Simulation summary

crystal	space group	case	functional	remark	theoretical band gap [eV]	expt.
Sc$_{6}$InAlN$_{8}$	R3m	-	RS-DDH	-	1.19	-
NaTl$_{2}$SbO$_{6}$	R3	-	HSE06	-	1.73	-
Ta6Te3S	Amm2	-	optB86b-vdW	-	0.00	-
Fr$_{2}$YAgCl$_{6}$	Fm$\bar{3}$m	-	HSE06	-	5.30	-
Ag$_{3}$Ga$_{2}$P$_{3}$	P6$_{3}$	-	r2SCAN+rVV10	-	0.00	-
BaLaPd2As2O2	Pmma	-	r2SCAN	-	0.00	-
Ti$_{3}$Nb$_{3}$W$_{2}$Al$_{4}$	I4/mmm	-	HSE06	-	0.00	-
Sc$_{4}$SiGe$_{3}$O$_{14}$	R$\bar{3}$m	-	r2SCAN0	-	6.62	-
ZrZnGe	I4/mmm	-	r2SCAN	-	0.00	-
C$_{10}$H$_{10}$Br$_{2}$Cl$_{4}$CuN$_{2}$	C2/c	-	HSE06	-	2.99	-
MgYNO	Pca21	on the lattice of MgLaNO	LDA	-	2.10	-
Bi$_{3}$ScO$_{6}$	P2$_{1}$/c	-	HSE06	-	3.34	-
CaIr2SiGe	I4mm	+2% biaxial strain in the (100) plane	HSE06	-	0.00	-
V$_{3}$Cr$_{3}$Ga$_{2}$	R32	-	HSE06	-	0.00	-
stannic sulfide (SnS$_{2}$)	Pna2$_{1}$	-	PBEsol+D3(BJ)	doubtful: it relaxed to a cell whose proportions differ from the given one's by over 8%	1.35	SnS2 (P-3m1): band gap 2.1 eV (n-type)
yttrium oxytungstate (Y$_{2}$WO$_{6}$)	P2$_{1}$2$_{1}$2$_{1}$	-	HSE06	-	5.01	-
RbKFe$_{2}$Se$_{4}$	C2	-	HSE06	-	2.00	-
BeCdSe$_{2}$	P$\bar{4}$m2	-	PBEsol+D3(BJ)	-	1.38	-
Re$_{3}$Si	Pm$\bar{3}$n	-	WC	-	0.00	-
Ru$_{5}$Ni$_{3}$	P$\bar{6}$m2	-	HSE06	-	0.00	-
Fe(CO3)(SO4)	P-1	-	HSE06	-	2.40	-
MgCdZn2S4	I-42m	on the lattice of MgCdZn2Se4	HSE06	-	2.62	-
Ba$_{3}$Zn$_{6}$Si$_{4}$TeO$_{20}$	C2/m	-	GW (G0W0@r2SCAN)	-	5.58	Ba3Zn6Si4TeO20 (monoclinic): band gap 4.4 eV
C$_{2}$H$_{5}$ClN$_{6}$PbS	P2$_{1}$/c	-	HSE06	-	4.13	-
Na$_{10}$Cu$_{5}$Ti$_{4}$SnO$_{20}$	C2/m	-	r2SCAN+U	-	1.67	-
C$_{7}$H$_{16}$F$_{3}$NO$_{3}$S	P$\bar{1}$	at 2 gigapascals	DD-RSH-CAM	-	11.51	-
Sr$_{2}$Hf$_{7}$O$_{16}$	R$\bar{3}$	-	r2SCAN	-	5.02	-
Sc6P2OS3	C2/m	-	HSE06	-	0.00	-
cubic double perovskite barium yttrium niobate	-	+1% uniaxial strain parallel to [111]	GW (G0W0@PBE)	-	4.44	unstrained Ba2YNbO6 (Fm-3m): band gap 3.8 eV (powder, diffuse reflectance)
Au$_{3}$InSbBi	P2$_{1}$/m	-	PBEsol	-	0.00	-
YSI	Pmmn	-	r2SCAN+rVV10	-	2.95	-
Rb$_{2}$TeCl$_{4}$Br$_{2}$	I4/mmm	lattice parameters set to Cs$_{2}$TeCl$_{4}$Br$_{2}$ values	HSE06	-	3.09	-